Computed values

Q: What does HSE06 give for AlCrF6 (R-3)?
A: The maximum magnitude of the atomic-sphere moment μ(Cr) is 2.44 Bohr magnetons.

Q: What does HSE06 + spin-orbit coupling give for electrons in the conduction band of AlInMgS4 (I-4)?
A: The thermopower at 900 K for a doping level of 1e+18 cm⁻³ is -487 μV K⁻¹, the thermopower at 900 K for a doping level of 1e+19 cm⁻³ is -292 μV K⁻¹ and the thermopower at 900 K for a doping level of 1e+20 cm⁻³ is -123 μV K⁻¹.

Task: estimate the r2SCAN result for ScPt6Ga (P4/mmm).
Answer: bare intraband plasma frequency ħω_p 4.62 eV, lowest plasmon energy 21.11 eV, solar absorptance of an opaque sample 42 %, T_vis of a 10 nm film 15 %, spectral width of the hyperbolic regime 0.00 eV and mean imaginary dielectric constant ε₂ due to interband transitions at wavelengths of 800 to 2500 nm 28

Q: What does HSE06 + spin-orbit coupling give for Li2BaSi (Pmmn)?
A: The intrinsic S at T = 300 K (DOS scattering model) is -15 μV K⁻¹, the intrinsic S at T = 600 K (DOS scattering model) is -10 μV K⁻¹ and the intrinsic S at T = 900 K (DOS scattering model) is -5 μV K⁻¹.

Task: estimate the r2SCAN result for Ag3Au (C2/m).
Answer: enthalpy of formation 0.0 eV per atom

Task: estimate the r2SCAN result for the (0001) surface of kagome iron monostannide (top layer half a layer of Sn, then Fe3Sn).
Answer: sphere-integrated magnetisation of the outermost iron atoms 2.74 Bohr magnetons

Task: estimate the HSE06 result for Dy(HCO2)3 (R3m) (remark: 4f levels left out).
Answer: calculated electronic band gap 5.9 eV

Task: estimate the r2SCAN result for Ga11Y3 (Immm).
Answer: DOS at EF 0.25 per eV per atom

Q: What does r2SCAN+rVV10 give for the (110) surface of elpasolite caesium silver antimony chloride (top layer half a layer of Cl, then Cs2AgSbCl2, from the bulk band edges)?
A: The E_vac − E_CBM is 3.8 eV.

Q: What does r2SCAN+rVV10 give for the (001) surface of S11Ta2Tl4 (P-1) (top layer S, then Tl)?
A: The scalar surface stress ½ Tr f (positive if tensile) is 0.3 N/m.

Task: estimate the r2SCAN shifted to the HSE06 gap result for BiO6Ra2Y (Fm-3m).
Answer: long-wavelength limit of the optical refractive index n∞ 2.04, electronic contribution to the dielectric constant 4.15, RI at 589 nm 2.09, Abbe no. 26, optical absorption edge at 1 μm⁻¹ (direct transitions only) 3.95 eV and calculated E_onset − Eg 0.38 eV

Q: What does r2SCAN give for NaYO2 (P63/mmc) (+2% uniaxial strain along [11-20])?
A: The εs is 15.

Task: estimate the r2SCAN+U result for Ba3Mo8O24Sr5 (P222).
Answer: E(VB) − E(VB−1) in the spin channel of the valence-band maximum 0.01 eV

Task: estimate the PBEsol result for the (100) surface of In2Ti (Cmmm) (8.5 Å slab).
Answer: work function φ 4.3 eV

Task: estimate the r2SCAN+rVV10 result for P63/mmc Tl(10-10) on I4/mmm SnF4(001) (remark: this method failed a lab check: work of separation).
Answer: ideal work of separation (W_sep) 0.54 J m-2

Q: What does r2SCAN+rVV10 shifted to the HSE06 gap give for BiSbSr2Zn (Cmc2_1)?
A: The long-wavelength limit of the optical refractive index n∞ is 3.41, the electronic contribution to the dielectric constant is 11.7, the RI at 589 nm is 4.16, the long-wavelength birefringence is 0.086, the birefringence Δn at 589 nm is 0.543 and the optical absorption edge at 1 μm⁻¹ (direct transitions only) is 0.78 eV.

Q: What does revPBE0 give for BaFLaS2 (P4/nmm) ((100)-plane biaxial strain: +0.5%)?
A: The calculated electronic band gap is 2.2 eV.

Task: estimate the r2SCAN result for antiperovskite NNd3Pb (Pm-3m).
Answer: bulk modulus B0 82 GPa

Q: What does r2SCAN shifted to the HSE06 gap give for MoO12Pr6 (R-3)?
A: The ordinary-ray index of refraction at a wavelength of 589 nm is 2.20 and the index of refraction for c-polarized light (589 nm) is 2.16.

Q: What does HSEsol give for ZnGa2P4H4 (I-4)?
A: The average volume per atom is 16 Å³/atom.

Task: estimate the r2SCAN + spin-orbit coupling result for positive charge carriers (holes) in BaO4SrTi (I4mm).
Answer: maximum S²σ/τ at 300 K 29 ×10¹⁰ W/(m K² s), maximum S²σ/τ at 600 K 45 ×10¹⁰ W/(m K² s) and maximum S²σ/τ at 900 K 48 ×10¹⁰ W/(m K² s)

Task: estimate the PET-OMAD-S (machine-learned potential) result for AgCuLiTaTe4 (P222).
Answer: enthalpy of formation -0.3 eV per atom

Q: What does r2SCAN give for SbF3 (Swarts reagent) (Fm-3m)?
A: The calculated electronic band gap is 4.1 eV.
When SbF3 (Ama2) is measured, the optical gap is 4.3 eV (UV-vis-NIR absorption edge).

Task: estimate the r2SCAN + spin-orbit coupling result for electrons in the conduction band of NbPRu (Pnma) (remark: The undoped crystal's own electrons and holes change the coefficient by 10 μV/K or more up to 10²¹ per cm³ at 300 K, up to 10²¹ at 600 K and up to 10²¹ at 900 K, and the second set's often at heavier doping and lower temperature too. Those values hang on the overlap, and on giving electrons and holes the same relaxation time. r2SCAN can close a real gap. HSE06 gives these bands no gap).
Answer: thermopower at 300 K for a doping level of 1e+18 cm⁻³ -4 μV K⁻¹, thermopower at 300 K for a doping level of 1e+19 cm⁻³ -4 μV K⁻¹, thermopower at 300 K for a doping level of 1e+20 cm⁻³ -4 μV K⁻¹ and thermopower at 300 K for a doping level of 1e+21 cm⁻³ -8 μV K⁻¹